Simulation summary

Crystal & Symmetry & System & Method & Remark & Calculated Eg [eV] & experiment \\
\hline
Mg2Sn(CN2)N2 & P-3m1 & - & DD-r2SCANH with spin-orbit coupling & - & 4.7 & - \\
Nb₅Mo₃ & P4/mmm & -1% biaxial strain in the (100) plane & HISS & - & 0.0 & - \\
LaBi2O4At & P4/mmm & - & HSE06 hybrid DFT & - & 1.1 & - \\
NiCu5 & Cmmm & at 5 GPa & HSE06 hybrid DFT & - & 0.0 & - \\
Al₂PBi & I4̄2d & - & B3LYP & - & 2.1 & - \\
AlInF4 & C2/c & - & DFT-LDA & - & 2.5 & - \\
La₃Al₅S₁₂ & Ia3̄d & - & HSE06 hybrid DFT & - & 3.0 & - \\
LaCmAu2 & Fm-3m & - & r2SCAN meta-GGA & - & 0.0 & - \\
Mg₈Hg₈Zn₁₆TeSe₃₁ & Cm & - & HSEsol & - & 1.9 & - \\
V2IBr3 & C2/m & - & HSE06 hybrid DFT & - & 3.9 & - \\
CuTe₂ (copper ditelluride) & P3̄m1 & - & r2SCAN+rVV10 & - & 0.0 & CuTe2 (Pa-3): band gap = 0 eV (a metal, no gap) \\
ZrPtGe2 & P4/nmm & at 8 GPa & r2SCAN meta-GGA & - & 0.0 & - \\
Ca₈Te₃SeF₈ & C2/m & - & mBJ & - & 2.8 & - \\
SrRhH₅ & Pbcm & - & HSE06 hybrid DFT & - & 2.5 & - \\
NiSiO₃ (nickel metasilicate) & R3̄ & -1.5% uniaxial strain along [0001] & HSE06 hybrid DFT & - & 5.1 & - \\
Mo7Si3 & Fmmm & - & r2SCAN meta-GGA & - & 0.0 & - \\
Co₂Pt₂GeSi & P4mm & - & HSE06 hybrid DFT & - & 0.0 & - \\
Si₃GeC₂ & Cmc2₁ & -0.5% uniaxial strain along [100] & HSEsol & - & 1.9 & - \\
YSc₂Pd₃ & P4/mmm & - & PBEsol+DMFT & - & 0.0 & - \\
AgNiFeSnO₅ & Pca2₁ & - & r2SCAN+U & - & 1.6 & - \\
BSi₂P & I4̄2d & - & DD-r2SCANH & - & 1.0 & - \\
C₁₀H₈Cl₂N₂OSV & P1̄ & - & HSE06 hybrid DFT & - & 3.4 & - \\
CsAg₂TlSe₂ & P3̄m1 & - & TPSSh & - & 0.8 & - \\
WRu & P4₂/mmc & - & HSE06 hybrid DFT & - & 0.0 & WRu (phase not stated): band gap = 0 eV (a metal, no gap) \\
Rb₂MgI₄ & I4/mmm & - & GW (G₀W₀@HSE06) & - & 5.0 & - \\
CsAgCdTeSe & Pnma & - & HSE06+D3 & - & 1.1 & - \\
FrAgCu₂Se₂ & C2/m & -1% biaxial strain in the (010) plane & DD-PBE0 & - & 3.1 & - \\
YNiAs & P6₃/mmc & - & HSE06 hybrid DFT & - & 0.0 & - \\
NbCrGe & P-62m & - & r2SCAN meta-GGA & - & 0.0 & - \\
Ag₇MgCd₄Ge₄S₁₆ & P1 & - & r2SCANh & - & 0.0 & - \\
alpha-SnSe & Pnma & - & GW (G₀W₀@r2SCAN) & - & 1.3 & band gap = 0.9 eV (Pnma, indirect) \\
AlSb (aluminum antimonide) & P4₂/mnm & (100) slab, 7.5 Å film & BLYP & doubtful: the gap is so narrow that the bands may be crossed or inverted & 0.1 & bulk AlSb (phase not stated): band gap = 1.6 eV (indirect, approximate absorption edge, optical absorption) \\